{"formula": "V2OS2", "sg": "I4/mmm", "xc": "r²SCAN", "largest local moment [μ_B]": 1.25, "μ0M [T]": 0.00, "magnitude of the spin polarisation of the Fermi-level density of states [%]": 0.0, "magnetic energy difference ΔE = E_other − EFM (lowest-energy other order) [meV per magnetic atom]": -27}
{"formula": "NaOCN", "sg": "R3m", "xc": "r²SCAN", "ρ_calc [g/cc]": 1.94, "cohesive energy (E_coh) [eV/atom]": 5.12, "lab value": "density 1.937 g/cm³ (F5_1 type)"}
{"formula": "BaGaSnH", "sg": "P-3m1", "xc": "r²SCAN", "enthalpy of formation [eV/atom]": -0.61}
{"formula": "MgCu4Sn", "sg": "F-43m", "xc": "r²SCAN", "magnetic moment [μ_B/atom]": 0.00}
{"formula": "YCdAl2", "sg": "P4/mmm", "xc": "r²SCAN", "magnetic moment [μ_B/atom]": 0.00}
{"formula": "Li3CoF5", "sg": "P21", "xc": "a learned potential, quasi-harmonic to first order, on a structure that the potential relaxed and DFT didn't", "αL (directional avg., 300 K, ML potential) [10⁻⁶/K]": 24.3, "Grüneisen γ (300 K, ML potential)": 1.31, "αV KT (300 K, ML potential) [MPa/K]": 4.85}
{"formula": "ErMoO4", "sg": "P4/nmm", "xc": "r²SCAN", "remark": "4f moments left out", "largest local moment [μ_B]": 0.35, "μ0M [T]": 0.00, "magnetic energy difference ΔE = E_other − EFM (lowest-energy other order) [meV per magnetic atom]": -94}
{"formula": "AgBiSCl2", "sg": "Cmcm", "xc": "r2SCAN+rVV10", "enthalpy of formation [eV/atom]": -0.80}
{"formula": "Li2Ti3Bi4", "sg": "P63/mcm", "xc": "r2SCAN+rVV10", "remark": "the magnetic order is undecided", "largest local moment [μ_B]": 0.97, "μ0M [T]": 0.18, "magnitude of the spin polarisation of the Fermi-level density of states [%]": 39, "magnetic energy difference ΔE = E_other − EFM (lowest-energy other order) [meV per magnetic atom]": 0.2}
{"formula": "K2Nb2Si3O12", "sg": "P213", "xc": "a learned potential, harmonic, on a structure that the potential relaxed and DFT didn't", "wavenumber of the lowest-lying q = 0 optical phonon computed with an ML potential (negative for an unstable mode) [cm^-1]": 37, "highest zone-centre mode wavenumber from an ML force field neglecting LO/TO splitting [cm^-1]": 1154, "lowest vibrational wavenumber among modes that double the unit cell (machine-learned force field, negative when imaginary) [cm^-1]": 30, "largest imaginary phonon frequency from a machine-learning potential (given as negative, 0 if none) [cm^-1]": 0, "maximum phonon frequency (machine-learning potential) [cm^-1]": 1158, "average phonon frequency from a machine-learning interatomic potential [cm^-1]": 438}
{"formula": "DyBi2O4Cl", "sg": "P4/mmm", "case": "Zn on the Bi site, 1 of 8 replaced", "xc": "PBE", "total magnetic moment per cell [μ_B]": 21, "highest spin magnetic moment among all atomic sites [μ_B]": 4.946}
{"formula": "Cs2GeCl6", "sg": "Fm-3m", "xc": "PBEsol", "lowest optical-branch frequency at the BZ center (negative for an imaginary mode) [cm^-1]": 50.04}
{"formula": "Sr2MgGe2", "sg": "P4/mbm", "xc": "r²SCAN", "solar absorptivity of a planar surface [%]": 58, "LSPR quality factor −ε′/ε″ (λ = 350 nm)": 0.16, "reflectance R at λ = 350 nm [%]": 48, "luminous transmittance in daylight (10 nm film) [%]": 39, "difference in %R between polarizations (λ = 350 nm) [points]": 23, "ratio of the two largest principal plasma energies (smaller/larger)": 1}
{"formula": "LiTiIr2", "sg": "P4/mmm", "xc": "r²SCAN", "atomic volume [A^3/atom]": 13.5}
{"formula": "KTlO", "sg": "C2/m", "xc": "G0W0@r2SCAN (with r2SCAN's spin-orbit coupling added)", "calculated spin-orbit-corrected G0W0 minimum direct gap [eV]": 3.00, "calculated ΔEg (direct minus fundamental, SOC-corrected G0W0) [eV]": 0.62}
{"formula": "KNaTa2S4", "sg": "P-3m1", "xc": "r²SCAN", "ρ_calc [g/cc]": 6.11, "formation energy ΔEcp relative to the most competing phases [meV atom⁻¹]": 26, "cohesive energy (E_coh) [eV/atom]": 5.06}
{"formula": "Ti36Al20N21", "sg": "P3m1", "xc": "r²SCAN", "enthalpy of formation [eV/atom]": -1.31}
{"formula": "L10 CuPd", "sg": "P4/mmm", "xc": "PBEsol", "remark": "doubtful: the cell and its end members may not have kept one structure", "mixing energy relative to Pd and Cu in the Fm-3m structure [meV atom⁻¹]": -113.4}
{"formula": "RuCoAl", "sg": "Cmcm", "case": "(001) surface, 10.6 Å film", "xc": "PBEsol", "electron work function [eV]": 4.83}
{"formula": "RaBaBi", "sg": "I4/mmm", "xc": "anisotropic Eliashberg theory in r2SCAN", "Tc (anisotropic Eliashberg, r2SCAN) [K]": 0.0}
{"formula": "ZrInN2", "sg": "P4/mmm", "case": "1/1 superlattice", "xc": "MACE-MPA-0 (machine-learned potential)", "bulk modulus B0 [GPa]": 174}
{"formula": "Hf2Ge", "sg": "I4/mcm", "case": "-2.4% equibiaxial strain in (001)", "xc": "PBEsol", "electrical resistivity at 300 K [μΩ-cm]": 20.8, "lab value": "unstrained Hf2Ge (I4/mcm): resistivity 40 μΩ cm (polycrystal, 293 K, four-probe)"}
{"formula": "CsK4Br5", "sg": "Pmmn", "xc": "r2SCAN+rVV10", "calculated E_gap [eV]": 4.92}
{"formula": "TaNb3V2C6", "sg": "C2/m", "case": "neutral C interstitial, vs. pure elements, 36 atoms/cell", "xc": "PBEsol", "formation energy [eV]": 3.18}